First-principles data

Q: What does r2SCAN+rVV10 with HSE06 band edges give for Mo on W's site in 2H-WTe2 (space group P63/mmc) (in the growth that favours it most) (remark: further charges may be stable)?
A: The formation energy with Fermi level at valence band top (charge 0) is 0.01 eV.

Q: What does r²SCAN give for Pd16AgAu (space group C2/m)?
A: The density of states within about 0.4 eV of the Fermi level is 1.608 states/eV per atom and the energy of mixing from Pd8Au and Pd8Ag in the I4/mmm structure is -0.234 meV/atom.

Q: What does r²SCAN give for Y3MgAu3In2 (space group Amm2)?
A: The volume is 22.7 Å³ per atom.

Q: What does r2SCAN+rVV10 give for Ag3SbO3 (space group P-62m)?
A: The density is 7.73 g/cm³, the energy above competing phases is 58 meV/atom, the cohesive energy is 3.77 eV/atom and the states at Fermi level is 0.12 per eV per atom.

Task: estimate the r²SCAN result for scheelite-type CaMoO4 (space group I41/a).
Answer: mean Bader charge (Ca) 1.67 e, mean Bader charge (Mo) 2.76 e and mean Bader charge (O) -1.11 e

Q: What does HSE06 give for HgInPSe (space group Pmn21)?
A: The calculated band gap is 0.72 eV.

Q: What does r2SCAN+rVV10 shifted to the HSE06 gap give for CaGeTe2 (space group Pm)?
A: The refractive index at 589 nm (along b) is 4.52, the refractive index at 589 nm (at 42° from c) is 4.00 and the refractive index at 589 nm (at 44° from a) is 4.42.

Q: What does r2SCAN+U give for LiVHP3O10 (space group P2/c)?
A: The site moments (V) is 1.55 μB.

Q: What does r²SCAN give for Hf3TaB4 (space group Pm)?
A: The interband ε2 (3 eV) is 14 and the interband ε2 (5 eV) is 9.7.

Q: What does r2SCAN+rVV10 give for BaZnCl4 (space group Pbcn)?
A: The hole mass (along a) is 1.4 m_e, the hole mass (along c) is 3.9 m_e and the hole mass (along b) is 8.9 m_e.

Q: What does PBEsol+DMFT give for TiCoIrAl (space group Pmmm)?
A: The largest lasting moment of a d shell in the paramagnet is 0.517 μB, the largest instantaneous moment of a d shell is 1.565 μB and the mass enhancement of the quasiparticles is 1.745.

Q: What does r2SCAN+U+rVV10 give for PbCoBr4 (space group Cmcm)?
A: The field gradient Vzz (Pb) is -13.4 ×10²¹ V/m², the field gradient's asymmetry (Pb) is 0.64, the field gradient Vzz (Co) is 3.42 ×10²¹ V/m², the field gradient's asymmetry (Co) is 0.15, the quadrupole coupling size (Co) is 34.8 MHz and the highest NQR line (Co) is 7.43 MHz.

Task: estimate the r2SCAN with spin–orbit coupling result for MgFeRh2C (space group P4/mmm).
Answer: magnetic anisotropy constant 0.79 MJ/m³ and magnetic anisotropy energy 0.31 meV per magnetic atom

Q: What does r²SCAN give for an YCuAs2(102) slab (space group P4/nmm)?
A: The surface energy is 0.90 J/m².

Q: What does r²SCAN give for Mg2SnSiN4 (space group I-4)?
A: The bulk modulus is 158 GPa.

Q: What does r²SCAN give for Li4Ca(BO3)2 (space group Pnnm)?
A: The static permittivity is 9.1.

Q: What does HSE06 give for Sr2Mn2CmO7 (space group I4mm)?
A: The calculated gap of one spin is 3.86 eV.

Q: What does HSE06+D3(BJ) give for germanium monotelluride (space group Cmcm)?
A: The volume is 28.9 Å³ per atom.
As measured, GeTe (Fm-3m) has a volume of 27.16 Å³/atom (diffraction).

Task: estimate the PBEsol+D3(BJ) result for Cd2AlNO2 (space group Cmc21) (remark: doubtful).
Answer: hole mass (harmonic mean over directions) 2.187 m_e

Q: What does r²SCAN give for Ag2HgSiO4 (space group Fmm2)?
A: The volume is 14.4 Å³ per atom.

Task: estimate the r²SCAN result for Sr2RhGe2 (space group C2/m).
Answer: reflectance (450 nm) 39 %, reflectance (550 nm) 44 %, reflectance (633 nm) 46 % and reflectance (650 nm) 46 %

Q: What does PBE0 give for the vacancy–fluorine complex (Vac_Be–F_O) in wurtzite beryllia (space group P63mc)?
A: The transition level above valence band (+2/+1) is 0.62 eV, the transition level above valence band (+1/0) is 1.54 eV, the transition level above valence band (0/-1) is 2.17 eV and the transition level above valence band (-1/-3) is 9.51 eV.

Task: estimate the r²SCAN result for a Ni5Zn2Al(101) slab (space group I4/mmm) (half a layer of Ni termination above Ni and Zn).
Answer: outer atoms move out from slab middle (Ni) -0.23 Å

Q: What does HSE06 with spin–orbit coupling give for NiSiTe (space group Pca21)?
A: The undoped conductivity over relaxation time (a, 300 K) is 53 ×10¹⁸ per Ω m s, the undoped conductivity over relaxation time (a, 600 K) is 57 ×10¹⁸ per Ω m s, the undoped conductivity over relaxation time (a, 900 K) is 62 ×10¹⁸ per Ω m s, the undoped conductivity over relaxation time (b, 300 K) is 40 ×10¹⁸ per Ω m s, the undoped conductivity over relaxation time (b, 600 K) is 44 ×10¹⁸ per Ω m s and the undoped conductivity over relaxation time (b, 900 K) is 50 ×10¹⁸ per Ω m s.